Calculations on SrRh2Se4O12 in P2/m with r²SCAN yield a hole polaron coupling constant (Froehlich alpha) of 3.30, a h⁺ polaron binding energy of 187 meV and an effective longitudinal optical phonon frequency of 55 meV.
Calculations on CaAl2O7B2 in R-3c (T/K = 600) with r²SCAN yield an intragrain lattice thermal conductivity along a for a grain size of 100 nm of 2.3 W/m·K, a phonon thermal conductivity in the b direction inside one 100 nm grain of 2.3 W/m·K and an intragrain lattice thermal conductivity along c for a grain size of 100 nm of 1.9 W/m·K.
Calculations on antisite Cu on the Be sublattice in stannite SnBeCu2S4 (growth conditions giving the lowest defect formation energy) with r2SCAN with HSE06 band edges yield an E_form at the VBM (q = +1) of 0.36 eV, an E_form at the VBM (q = 0) of 0.00 eV and an E_form at the VBM (q = -1) of 0.76 eV.
Calculations on glassy Se0.32Te0.29Ge0.25In0.14 with r²SCAN (remark: a learned potential made the glass) yield a dielectric constant κ (static) of 19.983.
With HSE06+SOC, we obtain for La3SbN2 in Pmmn an intrinsic a-axis thermopower at 300 K of 22 uV/K, an intrinsic a-axis thermopower at 600 K of 72 uV/K, an intrinsic a-axis thermopower at 900 K of 86 uV/K, an intrinsic b-axis thermopower at 300 K of -101 uV/K, an intrinsic b-axis thermopower at 600 K of -109 uV/K and an intrinsic b-axis thermopower at 900 K of -97 uV/K.
With r²SCAN, we obtain for a (101)-oriented InAu3Ca3 surface in Pnma (terminated by Ca over Au2In and, on the other side, terminated by Ca over Ca and Ca) an averaged surface energy E_surf of 0.81 J m⁻² and a mean tensile surface stress τ (in-plane average) of 0.8 N/m.
With r²SCAN, we obtain for ScSbTe3 in Pnma an electronic part of the relative permittivity (εel) of 12.81.
Calculations on MgCdGe2Bi2As2 in C2 with PET-OMat-S (machine-learned potential) yield a bulk modulus B of 38 GPa.
With PBE0, we obtain for Zn2HgMgTe4 in P3m1 (biaxial ε∥ = -2%, (0001) plane) a lowest q = 0 optical phonon frequency ν_opt (minus sign if imaginary) of 25.52 cm-1.
With r²SCAN, we obtain for W4Zr9B in P6_3/mmc an elongation of the equilibrium crystal shape of 1.15, a flatness of the Wulff construction of 1, a fraction of the Wulff shape covered by the predominant {hkl} family of 28 %, a weighted surface energy of the Wulff shape of 2.20 J m⁻², a formation energy at a particle size of 5 nm of 0.224 eV per atom and a Wulff shape sphericity Ψ of 0.97.
Calculations on Co4Mn3Ge in I4/mmm with r²SCAN yield a spontaneous magnetization of 1.65 T and a Fermi-level spin polarization of 91 %.
Calculations on CoV2O10P2 in P2_1/c with r2SCAN+U and HSE06 yield a maximum polar-mode LO frequency ωLO of 1235 cm-1.
With r2SCAN+rVV10, we obtain for AlLaBa2O5 in Fmmm a ΔHf of -3.33 eV per atom.
Calculations on HgCdTe2 in P3m1 with HSE06+SOC yield an intrinsic a-axis thermopower at 300 K of -453 uV/K, an intrinsic a-axis thermopower at 600 K of -242 uV/K, an intrinsic a-axis thermopower at 900 K of -169 uV/K, an intrinsic Seebeck coefficient along the c axis at 300 K of -525 uV/K, an intrinsic Seebeck coefficient along the c axis at 600 K of -258 uV/K and an intrinsic Seebeck coefficient along the c axis at 900 K of -177 uV/K.
With r²SCAN, we obtain for La2In3 in P4/mbm an interband ε2 at 0.5 eV of 30, an interband ε2 at 0.75 eV of 40, an interband ε2 at 1 eV of 40, an interband ε2 at 1.25 eV of 34, an interband ε2 at 1.5 eV of 28 and an interband ε2 at 2 eV of 23.
Calculations on α-As (+3% [11-20] uniaxial strain) with HSE06+D3(BJ) yield a mean atomic volume of 20.4 Å³/atom. Measurements on unstrained As (R-3m) find a volume of 21.52 Å³/atom (299 K, diffraction).
With HSE06+SOC, we obtain for an InxGa1−xAs (x = 0.6875)/In0.3125Al0.6875As0.875Sb0.125 heterostructure, pseudomorphic on In0.625Al0.375As(001) a ΔEc (In0.3125Al0.6875As0.875Sb0.125 relative to In0.6875Ga0.3125As) of 0.864 eV, a ΔEv (In0.6875Ga0.3125As relative to In0.3125Al0.6875As0.875Sb0.125) of 0.134 eV, a theoretical band gap of In0.6875Ga0.3125As of 0.464 eV and a theoretical band gap of In0.3125Al0.6875As0.875Sb0.125 of 1.46 eV.
Calculations on Au3Hf2Mg in P4/mmm (under 10 GPa pressure) with PET-OMat-S (machine-learned potential) yield a lowest q = 0 optical phonon frequency ν_opt (minus sign if imaginary) of 59.04 cm-1.
With r2SCAN+rVV10 with HSE06 band edges, we obtain for the La4O4Se3(110) (Amm2)/AgInTe2(110) (I-42d) interface a ΔEv (La4O4Se3 relative to AgInTe2) of -1.01 eV and a ΔEc (La4O4Se3 relative to AgInTe2) of 0.42 eV.
Calculations on WMo3Nb6 in Amm2 with PET-OMAD-S (machine-learned potential) yield a GH of 54.61 GPa, a VRH Young's modulus of 149.5 GPa, a Γ-point frequency of the computational cell's topmost phonon branch of 229.7 cm-1, an excess enthalpy over a mechanical mixture of I4/mmm Nb3Mo2 and I4/mmm Nb3W2 of -0.047 meV per atom, a Poisson's ratio from the Hill-averaged bulk and shear moduli of 0.369 and a polycrystalline P-wave velocity of 5.054 km/s.
With r²SCAN, we obtain for CaAuScSe3 in P21/m a bulk modulus B of 56 GPa.
With r²SCAN, we obtain for AlLaBaO4 in P2_12_12_1 a √⟨u²⟩ per Cartesian component for Ba at 298 K of 0.085 Å, a √⟨u²⟩ per Cartesian component for La at 298 K of 0.070 Å, a √⟨u²⟩ per Cartesian component for Al at 298 K of 0.067 Å and a √⟨u²⟩ per Cartesian component for O at 298 K of 0.096 Å.
Calculations on C16H8Cl2Cu2N4O2 in P-1 with r2SCAN+SOC (remark: The undoped crystal's own electrons and holes change the coefficient by 10 μV/K or more up to 10¹⁹ per cm³ at 300 K, up to 10²⁰ at 600 K and up to 10²¹ at 900 K, and the second set's often at heavier doping and lower temperature too. Those values hang on the gap, and on giving electrons and holes the same relaxation time. r2SCAN usually makes a gap too narrow. HSE06 gives these bands a gap of 0.80 eV; The holes are so heavy that they may hop rather than move in bands, which the calculation assumes) yield a Seebeck coefficient S of the undoped material in its most conductive direction at 300 K of 146 uV/K, a Seebeck coefficient S of the undoped material in its most conductive direction at 600 K of 186 uV/K, a Seebeck coefficient S of the undoped material in its most conductive direction at 900 K of 195 uV/K, an intrinsic S at T = 300 K along the principal axis with the second-largest σ of -435 uV/K, an intrinsic S at T = 600 K along the principal axis with the second-largest σ of -252 uV/K and an intrinsic S at T = 900 K along the principal axis with the second-largest σ of -175 uV/K.
Calculations on IrRhZr2 in Cmcm with r²SCAN yield a 400–700 nm absorption cross section per volume of a sphere in water in the small-particle limit of 13 μm²/μm³ and a 700–1350 nm absorption cross section per volume of a sphere in water in the small-particle limit of 4.4 μm²/μm³.